crystal & symmetry & system & functional & volume [Å^3/atom] & expt. \\
\hline
intermetallic WRhPt & I4mm & - & PET-OMAD-S (machine-learned potential) & 14.7 & - \\
VRuCo2 & P4/mmm & - & PET-OMat-S (machine-learned potential) & 11.8 & - \\
CaScCF & R-3m & - & r2SCAN meta-GGA & 15.3 & - \\
Na₂PdI₆ (sodium palladium iodide) & R3̄ & - & vdW-DF-cx & 34.2 & - \\
MnSeTe & F4̄3m & - & r2SCAN meta-GGA & 24.8 & - \\
As₂Cs₃NdO₆ & P3̄m1 & - & r2SCAN meta-GGA & 21.6 & - \\
ZrTi₂Sb (zirconium titanium antimonide) & Cmcm & - & r2SCAN meta-GGA & 20.0 & - \\
Sr₂Rh₂Si (strontium rhodium silicide) & C2/c & - & r2SCAN meta-GGA & 22.6 & - \\
SrAgF5 & C2/c & - & r2SCAN meta-GGA & 17.4 & - \\
C₆H₂F₄O₂ & P2₁/c & biaxially strained by +1% in the (010) plane & r2SCAN+D3(BJ) & 10.5 & - \\
Ge₄Si & C2/m & - & GFN1-xTB (tight binding) & 23.8 & - \\
AlCuSSe & Cc & - & r2SCAN meta-GGA & 19.9 & - \\
Ca3PCl3 & Cmmm & - & BEEF-vdW & 27.1 & Ca3PCl3 (Pm-3m): volume 26.22 Å³/atom (diffraction) \\
GeMg₄O₈Si & F4̄3m & biaxially strained by -1.5% in the (001) plane & r2SCAN meta-GGA & 9.5 & - \\
LiMn2O3 & C2/m & - & r2SCAN+U & 9.6 & - \\
AuHg2GaTe4 & I-42m & - & r2SCAN meta-GGA & 32.7 & - \\
intermetallic Ni₄Ir & I4/m & - & r2SCAN meta-GGA & 11.4 & - \\
Ag4Cl3Br & I-42m & -1.5% uniaxial strain along [001] & DFT (PBEsol) & 26.3 & - \\
Sr2IrGa2 & C2/m & - & r2SCAN meta-GGA & 25.6 & - \\
Cd₂S₂SnTe & I4/mmm & - & DFT (PBEsol) & 23.9 & - \\
intermetallic La₂Pt₃Ag₃ & Amm2 & - & DFT (PBEsol) & 20.5 & - \\
BaC₂Ge & Cmcm & - & r2SCAN meta-GGA & 20.9 & - \\
CaCo3Si2 & Imma & - & r2SCAN meta-GGA & 13.6 & - \\
TaCoRhCu & Pmmm & - & r2SCAN meta-GGA & 13.1 & - \\